First-principles data

formula; symmetry; case; experiment; functional; remark; result
Ag6 Y1 Zr1; Pmm2; -; -; DFT (r2SCAN); -; "principal component of the electric field gradient at the yttrium site 2.34 ×10²¹ V/m²; (V_xx − V_yy)/V_zz at the Y site 0.38; principal component of the electric field gradient at the zirconium site 3.10 ×10²¹ V/m²; (V_xx − V_yy)/V_zz at the Zr site 0.35; magnitude of the Zr quadrupole coupling constant 13.2 MHz; highest NQR transition frequency for Zr 3.87 MHz"
Rb2Sc2F4BrCl3; I4mm; -; -; DFT (r2SCAN); -; "one-third of the trace of the high-frequency dielectric tensor 2.616; directionally averaged long-wavelength refractive index 1.617; birefringence Δn (n_e − n_o) 0.140"
ZnGa2O4(110) [Fd-3m]/Bi2Al4O9(100) [Pbam]; -; -; -; r2SCAN+rVV10 with HSE06 band edges; -; "valence band offset ΔE_v (positive if lower in Bi2Al4O9) -1.68 eV; conduction band offset ΔE_c (positive if lower in Bi2Al4O9) -1.12 eV"
Hf2 Pd1 Tc1; Fm-3m; -; -; PBEsol+DMFT at 600 K with a fixed double counting; -; relative DMFT spectral weight of the magnetic ions at the poorer gap edge (taken as 0 for no gap or a gap set by a wide band) 0.00 %
Be1 Se4 Zn3; Pm; -; -; evGW@r2SCAN; -; calculated E_g (direct) 3.568 eV
Al3 Hf3 Pd2 Rh1; P-62m; -; -; DFT (r2SCAN); -; "principal component of the electric field gradient at the hafnium site -11.3 ×10²¹ V/m²; (V_xx − V_yy)/V_zz at the Hf site 0.39; magnitude of the Hf quadrupole coupling constant 918 MHz; highest NQR transition frequency for Hf 194 MHz; principal component of the electric field gradient at the rhodium site -6.34 ×10²¹ V/m²; (V_xx − V_yy)/V_zz at the Rh site 0.00"
calcite-type InBO3; R-3c; -; band gap = 5.3 eV (calcite type, powder); an optimally tuned hybrid with spin-orbit coupling; -; calculated energy gap 5.90 eV
BaCaMgBi2; Cmc21; -; -; r2SCAN + SOC; The undoped crystal's own electrons and holes change the coefficient by 10 μV/K or more up to 10¹⁸ per cm³ at 300 K, up to 10¹⁹ at 600 K and up to 10²⁰ at 900 K, and the second set's often at heavier doping and lower temperature too. Those values, of which some even have their sign reversed, hang on the gap, and on giving electrons and holes the same relaxation time. r2SCAN usually makes a gap too narrow. HSE06 gives these bands a gap of 0.11 eV; "intrinsic carrier concentration n_i at T = 300 K 9.8e+17 cm⁻³; intrinsic carrier concentration n_i at T = 600 K 5.9e+18 cm⁻³; intrinsic carrier concentration n_i at T = 900 K 1.6e+19 cm⁻³"
Ba3 O4 Pt1; Cmm2; -; -; DFT (r2SCAN); -; K_0 90 GPa
C12H20Cl8N2Ni3O2; P-1; -; -; r2SCAN+rVV10; -; "shear modulus 9.1 GPa; E-modulus 23.6 GPa; Poisson ratio (ν) 0.30; theoretical density 2.08 g/cm3; bulk modulus of elasticity 18.8 GPa; A_U 0.74"
orthorhombic perovskite BiInO3; Pna21; electron transport; -; r2SCAN + SOC; -; "absolute Seebeck coefficient S(T = 900 K) at doping level N = 1e+18 cm⁻³ -783 uV/K; absolute Seebeck coefficient S(T = 900 K) at doping level N = 1e+19 cm⁻³ -585 uV/K; absolute Seebeck coefficient S(T = 900 K) at doping level N = 1e+20 cm⁻³ -386 uV/K; absolute Seebeck coefficient S(T = 900 K) at doping level N = 1e+21 cm⁻³ -190 uV/K"
Ca1 Hf1 Pt2 Sn1; I-4m2; -; -; DFT (r2SCAN); -; lowest zone-centre optic mode frequency (negative when imaginary) 80.43 cm^-1
Mo1 Ni2; Cmcm; -; -; DFT (r2SCAN); -; lowest zone-centre optic mode frequency (negative when imaginary) 94.75 cm^-1
Al2 Mn3 Si1; Cmmm; -; -; DFT-PBEsol; -; "theoretical density 5.627 g/cm3; average nearest-neighbor distance ⟨d_NN⟩ 2.507 angstrom; cell parameter a 3.808 angstrom; unit-cell parameter b 11.33 angstrom; lattice constant c 3.378 angstrom; average nearest-neighbor distance at the 12-coordinate Si site 2.569 angstrom"
B3 Ca4 Lu1 O10; Cm; germanium on the boron site (Ge_B) (site 2 of 2), site fraction 1/6; -; TM; doubtful; calculated largest energy gap near the Fermi level 1.471 eV
C3H5N5; P21/c; -; -; r2SCAN+rVV10 shifted to the HSE06 gap; -; "refractive index in the long-wavelength limit 1.79; high-frequency dielectric constant ε_∞ 3.21; RI at 589 nm 1.83; birefringence Δn at long wavelengths 0.448; Δn(589 nm) 0.498; Abbe coefficient 28"
Fe5 Ir1; Cmmm; -; -; DFT (r2SCAN); -; Ir magnetic moment 0.75 μ_B
Ge2 In1 Pt7; I4/mmm; -; -; DFT (r2SCAN); -; "number of electrons in occupied 4s states per Ge atom 1.4; band center ε_4s − E_F of occupied Ge states -10.29 eV; number of electrons in occupied 4p states per Ge atom 2.8; band center ε_4p − E_F of occupied Ge states -5.18 eV"
In2 S4 Sr1; Fddd; nitrogen on the sulfur site (N_S), Wyckoff position 32h (0.01, 0.0, 0.16); -; r2SCAN+rVV10 with HSE06 band edges; -; "no. of unpaired electrons for defect charge +2 1; no. of unpaired electrons for defect charge 0 1; no. of unpaired electrons for defect charge -1 0.00"
wurtz-stannite Cu2ZnSiS4; -; -; -; DFT (r2SCAN); -; "rms displacement of Cu along the a axis at 298 K 0.119 angstrom; rms vibrational amplitude of Cu in the b direction at 298 K 0.116 angstrom; u_rms of Cu along c at 298 K 0.108 angstrom; rms displacement of Zn along the a axis at 298 K 0.105 angstrom; rms vibrational amplitude of Zn in the b direction at 298 K 0.105 angstrom; u_rms of Zn along c at 298 K 0.101 angstrom"
B4 V1 Y1; P6/mmm; spin-orbit: if heavy; -; DFT (r2SCAN); -; "lowest principal value of ρ_e-ph at 300 K from r2SCAN with any correction for spin-orbit interaction 9.19 μΩ-cm; resistivity along the most resistive direction divided by that along the least resistive (r²SCAN, any spin-orbit correction included) 2.43; Ziman resistivity ρ_e-ph at T = 77 K (r²SCAN plus SOC correction, if any) 0.52 μΩ-cm; r2SCAN phonon-limited temperature coefficient of resistivity α at 300 K with any correction for spin-orbit coupling 0.522 % per K; Drude relaxation time at 300 K 26.2 fs; ħω_p (r²SCAN) 4.04 eV"
Ce2 N2 Pu1 Sb2; C2/m; -; -; DFT (r2SCAN); -; E(VB) − E(VB−1) in the spin channel of the valence-band maximum 0.01 eV
Ge2 Mn1 Rh1 Sr1; I-4m2; -; -; DFT (r2SCAN); metallic, and in good metals electrons carry most of the heat; "bulk-to-shear modulus ratio 1.57; longitudinal sound velocity 4.63 km s⁻¹; shear-wave speed c_s 2.71 km s⁻¹; average sound velocity 3.01 km s⁻¹; characteristic Debye temperature Θ 334 K; theoretical minimum κ_L 0.78 W m-1 K-1"
GeSb2Te4(0001) [R-3m]/GeSe(001) [Pnma]; -; -; -; r2SCAN+rVV10 with HSE06 band edges; -; conduction band offset ΔE_c (positive if lower in GeSe) -1.03 eV
Bi2 Cs1 K1 Yb2; P4mm; -; -; r2SCAN+rVV10; -; atomic volume 41.7 Å^3/atom
S2 Sb1(001); C2/m; terminated by S over Sb, from the bulk band edges; -; r2SCAN+rVV10; -; surface ionization energy 5.22 eV
Ca1 Mg2 Pd1; Cmcm; -; -; DFT (r2SCAN); -; "shear modulus 19.9 GPa; E-modulus 52.1 GPa; Poisson ratio (ν) 0.31; theoretical density 3.51 g/cm3; bulk modulus of elasticity 45.7 GPa; A_U 0.75"
O1 Zn1; P3m1; (0001) biaxial strain, ε = +2.4%; unstrained O1 Zn1 (P63mc): highest zone-centre phonon = 551.7 cm⁻¹ (single crystal, 10 K, inelastic neutron scattering); hybrid DFT (HSE06); without LO-TO splitting; ω_max(Γ) 554 cm^-1
Si1 Te2; Fdd2; -; -; r2SCAN+rVV10; -; atomic volume 35.4 Å^3/atom
K1 S2 Sm1; R-3m; -; -; r2SCAN and r2SCAN+rVV10; -; highest polar longitudinal optical phonon frequency 298 cm^-1
Gd2 O14 S2 Te2 Zn1; P-1; -; -; DFT (r2SCAN); -; "energy above the convex hull 0.0 meV/atom; cohesive energy E_c 4.90 eV atom⁻¹; theoretical density 5.25 g/cm3; SOC-corrected formation energy -2.047 eV atom⁻¹"
SeS; P1; -; -; hybrid DFT (HSE06); -; "high-frequency dielectric constant ε_∞ 6.52; optical refractive index 2.55; refractive index anisotropy (Δn) 0.821; sub-gap reflectivity R 0.191; optical polarizability 7.96 Å³ per formula unit"